composition, source, conventional cell volume [Å³]
"Y3Ni13B2 (P6/mmm, 18 atoms per cell, 233 K, neutron powder diffraction)", lab-measured, 232.6
"CaCu3Ti4O12 (perovskite, Im-3, 40 atoms per cell)", lab-measured, 402.6
"Fe4ScP2 (Fe4ZrSi2 type, P42/mnm, Z = 2)", lab-measured, 175.6
"BaCaP2H2O8 (P21/c, Z = 4, 293 K, diffraction)", lab-measured, 667.1
"BaNi2P2 (I4/mmm, Z = 2)", lab-measured, 184.1
"Li2CuP (P63/mmc, Z = 2, 150 K, diffraction)", lab-measured, 109.4
"HfTl2PbSe4 (C2/c, 32 atoms per cell, 296 K, diffraction)", lab-measured, 890.2
"CdC6O4N2H4S3 (P212121, 80 atoms per cell, 293 K, diffraction)", lab-measured, 1006
"Pr4Te3N2 (Pnma, Z = 4, single crystal, single-crystal X-ray diffraction)", lab-measured, 974.4
"CaO (rock salt, Fm-3m, 8 atoms per cell, single crystal, 297 K, X-ray diffraction)", lab-measured, 111.4
"Co2B (I4/mcm, 12 atoms per cell, diffraction)", lab-measured, 106.2
"TiB2 (P6/mmm, 3 atoms per cell, powder, 300 K, X-ray diffraction)", lab-measured, 25.66
"LaTeAs (Pnma, Z = 4, 153 K, diffraction)", lab-measured, 336.7
"CoAl2O4 (spinel, Fd-3m, Z = 8)", lab-measured, 530.5
"CrB (Cmcm, 8 atoms per cell, polycrystal, X-ray diffraction)", lab-measured, 68.2
"Hf5Ge3 (D8_8, P63/mcm, 16 atoms per cell)", lab-measured, 302.7
"PdTe (NiAs type, P63/mmc, Z = 2, composition may deviate from nominal)", lab-measured, 83.61
"NdNi4B (Imma, 72 atoms per cell, 300 K, powder XRD)", lab-measured, 924.9
"NbCo2 (Fd-3m, Z = 8, X-ray powder diffraction)", lab-measured, 312.1
"H5PbC2SIN6 (P21/c, Z = 4, 293 K, diffraction)", lab-measured, 883
"VH14C2N2O2F4 (P-1, 50 atoms per cell, 125 K, diffraction)", lab-measured, 413.3
"H2C2BrN (P-1, 48 atoms per cell, 174 K, diffraction)", lab-measured, 656.9
"P (orthorhombic black phosphorus, Cmce, 8 atoms per cell)", lab-measured, 151.7
"CaPo (Fm-3m, 8 atoms per cell, 295 K)", lab-measured, 276.4